Calculated properties

Crystal  Symmetry  Case  Functional  Remark  Result  observed
LaIrGe$_3$  #107  (0 0 1) slab, top layer La, then Ge  r2SCAN  -  work function 2.6 eV  -
Co$_4$NiRh  #2  -  r2SCAN  -  ρλ along the worst axis 10.2 ×10⁻¹⁶ Ω m²; degree of spin polarization of the current 49 %  -
Y$_2$PdSi$_2$  #12  -  r2SCAN  -  plasma energy 2.72 eV; square root of the mean-square Fermi velocity 3.85 ×10⁵ m/s; bulk resistivity × electron mean free path 27.6 ×10⁻¹⁶ Ω m²; lowest free-carrier plasma energy 2.12 eV; ħω_p (max) 3.01 eV; resistivity–mean free path product along the best axis 22.5 ×10⁻¹⁶ Ω m²  -
ordered RbCuSe$_{0.5}$S$_{0.5}$  #187  -  HSE06  -  calculated smallest direct band-gap energy E$_g$,dir 1.24 eV; calculated band gap including spin-orbit coupling 1.20 eV  -
ordered W$_{0.25}$Mo$_{0.75}$Se$_{0.5}$S$_{1.5}$  #156  -  r2SCAN+rVV10 and r2SCAN  signs depend on the cell's orientation  piezoelectric stress coefficient e$_{15}$ 0.00 C m⁻²; piezoelectric stress coefficient e$_{22}$ 0.05 C m⁻²; piezoelectric stress coefficient e$_{31}$ 0.00 C m⁻²; piezoelectric stress coefficient e$_{33}$ 0.00 C m⁻²  -
Rb3SrCa2Cl9  P-3m1  -  r2SCAN+rVV10  -  formation energy from the elements -2.6 eV/atom  -
NaScB$_2$O$_5$  #14  -  r2SCAN  -  calculated smallest direct band-gap energy E$_g$,dir 5.65 eV  -
cubic barium fluoride  #225  -  PBE  -  mean atomic volume 20 Å³ per atom  volume = 19.86 Å³/atom (diffraction)